Task: estimate the r2SCAN and r2SCAN+rVV10 result for BaSb2F12 (P-1, triclinic).
Answer: high-frequency relative permittivity 2.22, phonon contribution to the static permittivity 3.54, refractive index 1.49, birefringence 0.022, sub-bandgap reflectance 0.039 and high-frequency polarizability α_∞ 14.3 Å³ per formula unit

Task: estimate the r2SCAN+rVV10 shifted to the HSE06 gap result for Rb2Ce2CdSe6 (C2/m).
Answer: index of refraction at 589 nm for light polarized perpendicular to the ab-plane 2.57, refractive index n along [010] at λ = 589 nm 3.77 and n (E ∥ a, λ = 589 nm) 3.86

Task: estimate the MACE-MPA-0 (machine-learned potential) result for NiPtGe2Si2 (R-3m, rhombohedral) (under uniaxial strain of -1.2% in the [0001] direction).
Answer: lowest optical phonon frequency at Γ (imaginary shown as negative) 35.28 cm^-1

Q: What does r2SCAN+rVV10 give for Bi4Rh2Sr3 (C2/m, monoclinic) (remark: metallic, and in good metals electrons carry most of the heat)?
A: The B/G is 2.59, the longitudinal wave velocity is 2.99 km s⁻¹, the transverse sound velocity is 1.51 km s⁻¹, the Debye-averaged speed of sound is 1.69 km s⁻¹, the characteristic Debye temperature Θ is 165 K and the κ_min is 0.36 W/(m·K).

Q: What does PBEsol give for ilmenite-type TiZnO3 (+2.25% strain along [0001], no Poisson relaxation)?
A: The lowest optical phonon frequency at Γ (imaginary shown as negative) is 124.4 cm^-1, the one-third of the trace of the high-frequency dielectric tensor is 5.862, the directionally averaged long-wavelength refractive index is 2.421 and the double refraction (n_e − n_o) is -0.219.

Q: What does r2SCAN+U give for Li5Co3O8 (P1)?
A: The net spin moment is 0.0 μB per atom.

Q: What does r2SCAN+rVV10 give for NpCeK2Te4 (P2/m, monoclinic)?
A: The cell volume per atom is 37 Å³/atom.

Task: estimate the r2SCAN+U result for Co3GdO6 (C2/m, monoclinic).
Answer: CBM effective mass 1.30 m_e

Task: estimate the r2SCAN result for RuNi3Y4 (P4/mmm, tetragonal).
Answer: single-crystal elastic constant C11 178 GPa, single-crystal elastic constant C12 51.7 GPa, single-crystal elastic constant C13 59.7 GPa, single-crystal elastic constant C33 163 GPa, single-crystal elastic constant C44 36.8 GPa and single-crystal elastic constant C66 35.3 GPa

Task: estimate the r2SCAN result for Al3RuSc2 (R-3m, rhombohedral).
Answer: Bader partial charge averaged over Sc sites 1.48 e, Bader partial charge averaged over Ru sites -3.63 e and Bader partial charge averaged over Al sites 0.23 e

Q: What does r2SCAN give for PtCo3Zr2 (R-3m, rhombohedral)?
A: The electronic density of states at the Fermi level N(E_F) is 0.80 per eV per atom.

Task: estimate the r2SCAN with HSE06 band edges result for Zn on Li's site in Li2MgBr4 (Cmmm).
Answer: emission FWHM at 300 K for hole capture in charge state 0 0.59 eV

Q: What does r2SCAN give for PtNi3Ge4 (Pm, monoclinic)?
A: The plasma frequency is 4.60 eV, the Fermi-surface rms average of v_F is 6.03 ×10⁵ m/s, the electrical resistivity times electron MFP is 15.1 ×10⁻¹⁶ Ω m², the lowest plasma frequency ω_p is 4.00 eV, the ω_p,max is 5.04 eV and the product of resistivity and electron mean free path along the most favourable axis is 13.5 ×10⁻¹⁶ Ω m².

Task: estimate the r2SCAN+rVV10 result for C15H9N3O2 (P-1, triclinic).
Answer: energy offset between the first and second valence bands 0.13 eV

Q: What does r2SCAN+rVV10 give for C11H16O3 (C2221)?
A: The pressure derivative of the band gap is -116 meV/GPa, the calculated slope of E_g versus the natural logarithm of volume is 1.64 eV, the calculated slope of the minimum direct gap vs. ln(V/V_0) is 1.69 eV and the incompressibility K is 14.1 GPa.

Experiment gives Bi2Cs3Br9 (P-3m1) an optical gap of 2.66 eV (powder, diffuse reflectance).
Task: estimate the HSEsol result for Bi2Cs3Br9 perovskite.
Answer: calculated smallest direct gap 3.13 eV

Q: What does r2SCAN+rVV10 give for titanium(0001)/cobalt monosilicide (110) (remark: this method failed its lab check)?
A: The interfacial work of separation is 4.20 J/m2, the W_ad (capped at 2γ_metal) is 4.20 J/m2 and the equilibrium wetting angle θ_eq is 42 °.

Q: What does SOGGA give for delta-AuSn (P63/mmc) (+0.5% uniaxial strain along [11-20]) (remark: doubtful: the k-mesh, or the interpolation on it, may be too coarse)?
A: The lowest optical phonon frequency at Γ (imaginary shown as negative) is 55.90 cm^-1.

Q: What does WC give for Co2UGe2 (I4/mmm, tetragonal) (+2.4% biaxial strain parallel to (001), zero out-of-plane strain) (remark: doubtful: the cells may be in different spin or electronic states, so their differences needn't come from the stated change)?
A: The DOS near E_F (about ±0.2 eV) is 2.869 states/eV per atom and the largest atomic spin magnetic moment is 0.000 Bohr magnetons.

Q: What does r2SCAN give for Y6In5Ga (Cmmm)?
A: The single-crystal elastic constant C11 is 113 GPa, the single-crystal elastic constant C12 is 16.5 GPa, the single-crystal elastic constant C13 is 57.0 GPa, the single-crystal elastic constant C22 is 114 GPa, the single-crystal elastic constant C23 is 56.3 GPa and the single-crystal elastic constant C33 is 72.7 GPa.

Q: What does r2SCAN+U give for Cr2ZnO4 (Fd-3m, cubic)?
A: The vibrational free energy F_vib at T = 50 K is 75 meV atom⁻¹, the vibrational free energy F_vib at T = 100 K is 74 meV atom⁻¹, the vibrational free energy F_vib at T = 200 K is 68 meV atom⁻¹, the vibrational free energy F_vib at T = 298 K is 56 meV atom⁻¹, the vibrational free energy F_vib at T = 600 K is -16 meV atom⁻¹ and the vibrational free energy F_vib at T = 1000 K is -167 meV atom⁻¹.

Task: estimate the r2SCAN with spin–orbit coupling result for SnZnRb2Cl6 (P1, triclinic).
Answer: valence-band spin splitting Δ_v 0.00 meV, VB spin-splitting coefficient α 0.05 eV Å, spin-orbit-induced spin splitting in the conduction band 7 meV and spin-splitting parameter α of the conduction band 0.09 eV Å

Q: What does LDA give for Al4CdP4S (R3m, rhombohedral) (remark: doubtful: it includes the strain energy of another functional's geometry)?
A: The formation energy per atom is -0.6 eV atom⁻¹.

In the lab, CuSbSe2 (phase not stated) shows a band gap of 1.1 eV (direct, p-type).
Q: What does HSE06 give for CuSbSe2 (R3m, rhombohedral)?
A: The calculated band gap including spin-orbit coupling is 0.00 eV.